Formula & Space group & System & Method & Result & measured \\
\hline
SnPSeS$_2$ & Pc, No. 7 & - & HSE06 hybrid DFT & computed bandgap energy 2.39 eV & - \\
SrCuTeF & P4/nmm, No. 129 & - & DD-r2SCANH with spin-orbit coupling & DD-r2SCANH minimum direct gap minus fundamental gap 0.00 eV & - \\
NaAlSnS$_4$ & I$\bar{4}$, No. 82 & - & r2SCAN meta-GGA & mean atomic volume 25.7 A^3/atom & - \\
WGeC2 & P-4m2 & - & MACE-MPA-0 (machine-learned potential) & mean atomic volume 12.4 A^3/atom & - \\
CaMg$_6$ZrB$_4$ & P3m1, No. 156 & - & r2SCAN meta-GGA & formation energy from the elements -0.28 eV/atom & - \\
NbRuPtAl & P4mm, No. 99 & - & DFT (PBEsol) & lowest zone-center optical phonon frequency (negative if imaginary) 101.3 cm⁻¹ & - \\
RaIrSb & P2$_1$3, No. 198 & - & r2SCAN meta-GGA & mean atomic volume 30.4 A^3/atom & - \\
Li$_2$SnSe$_3$ & Cc, No. 9 & - & r2SCAN meta-GGA & formation energy from the elements -0.96 eV/atom & - \\
NaCl-type CsBr & - & - & PBE0 & computed bandgap energy 6.48 eV & CsBr (Pm-3m): band gap 7.18 eV \\
TbHf$_3$Ni$_4$ & Pmm2, No. 25 & compare: mixture & BEEF-vdW & formation energy calculated with the BEEF-vdW functional -0.455 eV/atom; σ(ΔE$_f$) over the BEEF-vdW ensemble 0.074 eV/atom; spread of ΔE = E − E(competing-phase mixture) 3 meV/atom; share of ensemble functionals that energetically favor it over the mixture of competing phases 0.0 % & - \\
Cs$_3$K$_4$I & R$\bar{3}$m, No. 166 & - & r2SCAN meta-GGA & maximum magnetic moment on an individual atom 0.06 μ_B; J$_s$ 0.00 T; modulus of the electron spin polarization P(E$_F$) 0.0 % & - \\
Zn$_2$HfGeO$_6$ & R3, No. 146 & - & WC & m$_e$* 0.30 m₀ & - \\
BeZnSeTe & R3m & -1% biaxial strain in the (0001) plane & DFT-LDA & strain energy 2.027 meV/atom; half-trace of the in-plane stress tensor (compression negative) -1.513 GPa & - \\
InGaSSe & P3m1 & - & HSE06 hybrid DFT & computed direct band gap 1.532 eV & - \\
AlBNP & P3m1, No. 156 & at 2 GPa & DFT (PBEsol) & lowest zone-center optical phonon frequency (negative if imaginary) 176.1 cm⁻¹; average κ$_L$ at 300 K 203.6 W m⁻¹ K⁻¹; in-plane (⊥ c) lattice thermal conductivity at 300 K 242.3 W m⁻¹ K⁻¹; c-axis κ$_{lat}$ at 300 K 126.3 W m⁻¹ K⁻¹; orientation-averaged phonon thermal conductivity at 300 K for isotopically pure material 208.3 W m⁻¹ K⁻¹ & - \\
wurtzite ZnS & - & -1% biaxial strain in the (11-20) plane & r2SCAN meta-GGA & m$_e$* 0.20 m₀ & unstrained ZnS (P63mc): electron mass 0.28 m_e (experimental value quoted from Madelung's 1992 compilation) \\
AgMoO3 & Pm-3m & wavelength: 633, thickness: 200 & DFT (PBEsol) & lowest plasma energy E$_p$ over electric-field directions 4.92 eV; width of the transparency window above the lowest plasmon 0.00 eV; reflectance R at λ = 633 nm 13 %; −ε$_1$/ε$_2$ at 633 nm 0.00; CIELAB lightness 51; CIE a* -6 & - \\
TiNF & Pbcm, No. 57 & - & HSE06 hybrid DFT & computed bandgap energy 2.19 eV & - \\
CsYHgSe3 & Cmcm & start: HSE06 & G₀W₀@HSE06 & minimum direct G0W0 band gap (HSE06 starting point) 2.99 eV; G0W0 offset of the lowest direct gap above the band gap (HSE06 starting point) 0.00 eV & band gap 2.54 eV (orthorhombic, single crystal, (001) face, measured on (001) crystal face) \\
U$_3$P$_2$Te$_2$ & I2$_1$3, No. 199 & - & DFT (PBE) & maximum magnetic moment on an individual atom 2.24 μ_B; J$_s$ 0.55 T; modulus of the electron spin polarization P(E$_F$) 96 %; energy of the lowest non-ferromagnetic order relative to the ferromagnetic state 50 meV per magnetic atom & - \\
KTeO$_3$ & Fm$\bar{3}$m, No. 225 & - & a symmetry test for piezoelectricity & maximum shear-mode piezoelectric charge constant among all cuts 0.0 pC/N & - \\
bcc K & - & - & DFT (PBE) & B$_0$ 4 GPa & bulk modulus 3.2 GPa (isothermal) \\
HfGeO$_4$ & I4$_1$/a, No. 88 & - & GLLB-SC & computed direct band gap 7.024 eV & - \\
C$_3$N$_4$ & P6$_3$/m, No. 176 & - & r2SCAN meta-GGA & formation energy from the elements 0.52 eV/atom & - \\
rock-salt BaTe & Fm-3m & - & GW (G₀W₀@PBE) & computed direct band gap 2.906 eV & - \\
CaAlB3O7 & Cmme & - & r2SCAN meta-GGA & mass per unit volume 3.45 g/cm³; cohesive energy per atom 6.63 eV/atom & density 3.37 g/cm³ (johachidolite, measured specific gravity) \\
GeSi & F$\bar{4}$3m, No. 216 & temperature: 300 & Boltzmann equation in PET-OMAD (on a structure that the potential relaxed and DFT didn't) & mean LTC at 300 K (phonon Boltzmann equation, machine-learned force field) 106.6 W m⁻¹ K⁻¹; largest principal value of the lattice thermal conductivity tensor at 300 K (machine learning interatomic potential, phonon BTE) 106.6 W m⁻¹ K⁻¹; smallest principal value of the MLIP-based BTE lattice thermal conductivity tensor at 300 K 106.6 W m⁻¹ K⁻¹; κ$_L$ anisotropy (max/min) at 300 K from the phonon BTE with an ML potential 1.00; average lattice thermal conductivity without isotope scattering at 300 K from the Boltzmann transport equation with a machine-learned interatomic potential 144.8 W m⁻¹ K⁻¹; mode-averaged relative phonon linewidth ⟨Γ/ω⟩ (MLFF + BTE, 300 K) 0.2 % & - \\
RuCuTi$_2$ & P4/mmm, No. 123 & on the lattice of RuCuAl2 & DFT (PBEsol) & lowest zone-center optical phonon frequency (negative if imaginary) 172.2 cm⁻¹; ab-plane electron-phonon resistivity at 300 K 42.98 μΩ·cm; c-axis resistivity due to electron-phonon scattering at 300 K 25.88 μΩ·cm; electron-phonon mass enhancement parameter λ 0.735; electron MFP at 300 K 3.494 nm & - \\
NiSiSe & P2$_1$3, No. 198 & - & r2SCAN meta-GGA & formation energy from the elements -0.29 eV/atom & - \\
InZnNiMn$_3$ & P3m1 & - & r2SCAN meta-GGA & magnetic moment per atom 2.09 Bohr magnetons per atom & - \\
Na2Li3AuS3 & C2/m & - & r2SCAN meta-GGA & formation energy ΔE$_{cp}$ relative to the most competing phases 40 meV/atom & - \\
WMoGe & R3m, No. 160 & - & PET-OMat-S (machine-learned potential) & lowest zone-center optical phonon frequency (negative if imaginary) 91.95 cm⁻¹ & - \\